DFT results

galaxite (Al2MnO4) by BLYP -> enthalpy of formation -2.73 eV/atom; vs experiment: formation enthalpy -2100 kJ/mol, or -3.11 eV/atom (298 K, thermochemical tables)
Ag2LaO4 in I41/a, #88 by r2SCAN shifted to the HSE06 gap -> n⊥c (λ = 589 nm) 2.22, refractive index along the c axis at 589 nm 2.80
α-MnAs by r2SCAN meta-GGA -> C11 126 GPa, C12 57.7 GPa, C13 38.0 GPa, C33 112 GPa, C44 59.3 GPa; vs experiment: C11 49.8 GPa (single crystal, inverted from compliances measured by Dörfler and Bärner), C12 12.7 GPa (single crystal, inverted from compliances measured by Dörfler and Bärner), C13 14 GPa (single crystal, inverted from compliances measured by Dörfler and Bärner), C33 119 GPa (single crystal, inverted from compliances measured by Dörfler and Bärner), C44 37 GPa (single crystal, inverted from compliances measured by Dörfler and Bärner)
non-crystalline lanthanum yttrium aluminum oxynitride (Y/(La+Y+Al) = 0.24, Al/(La+Y+Al) = 0.22, N/(N+O) = 0.48) by r2SCAN+rVV10 (remark: a learned potential made the glass) -> glass-limit thermal conductivity at 300 K from Cahill's formula 0.74 W/(m K), Cahill-Pohl minimum thermal conductivity at high temperature 0.81 W/(m K), longitudinal acoustic (LA) sound velocity vLA 4.70 km/s, S-wave velocity 2.36 km/s
TiSiO4 in P63mc by GAM -> wavenumber of the lowest-lying optical phonon at the Brillouin zone centre (negative if imaginary) -34.57 cm^-1, orientationally averaged electronic relative permittivity εr,∞ 2.610, directionally averaged long-wavelength refractive index 1.616, ne − no 0.004
Al3Ni2Cu in P4/mmm, #123 by HSE06 hybrid DFT -> calculated bandgap energy 0.00 eV
FeTcO3 in P-1 by r2SCAN+U (remark: the magnetic order is undecided) -> largest atomic magnetic moment 3.33 μ_B, volume magnetization μ0M 0.00 T
FeCuYBaO5 in P4mm, #99, at a temperature of 300 K by r2SCAN+U -> κph 4.9 W/(m K), lattice thermal conductivity κl in the absence of isotopic disorder 4.9 W/(m K), lattice thermal conductivity of a polycrystal with 100 nm grains 3.6 W/(m K), lattice component of thermal diffusivity 1.8 mm²/s, isochoric heat capacity per unit volume 2.66 MJ/(m³ K), heat-capacity-weighted phonon–phonon linewidth in per cent of frequency 3.0
MgRb2Te2 in Ibam, #72 by r2SCAN+rVV10 -> phonon free energy Fph(50 K) 17 meV per atom, phonon free energy Fph(100 K) 8 meV per atom, phonon free energy Fph(200 K) -25 meV per atom, phonon free energy Fph(298 K) -69 meV per atom, phonon free energy Fph(600 K) -249 meV per atom, phonon free energy Fph(1000 K) -547 meV per atom
ScB12 in Fm-3m by r2SCAN, harmonic -> lowest optical phonon frequency ω_opt(Γ) in r2SCAN (< 0 if imaginary) -52 cm^-1, highest zone-centre mode frequency from r²SCAN, neglecting LO–TO splitting 1109 cm^-1, lowest cell-doubling phonon frequency (r2SCAN, negative if imaginary) 108 cm^-1, phonon cutoff frequency from r2SCAN 1109 cm^-1
RuMg2Er2 in I4/mmm, #139 by r2SCAN meta-GGA -> shear elastic modulus 33.8 GPa, E-modulus 85.0 GPa, Poisson ratio (ν) 0.26, density ρ 6.97 g cm⁻³, bulk modulus B 53.9 GPa, universal anisotropy index A^U 1.5
Fe3Se4S2 in Pm, #6 by r2SCAN meta-GGA -> shear elastic modulus 108 GPa, E-modulus 255 GPa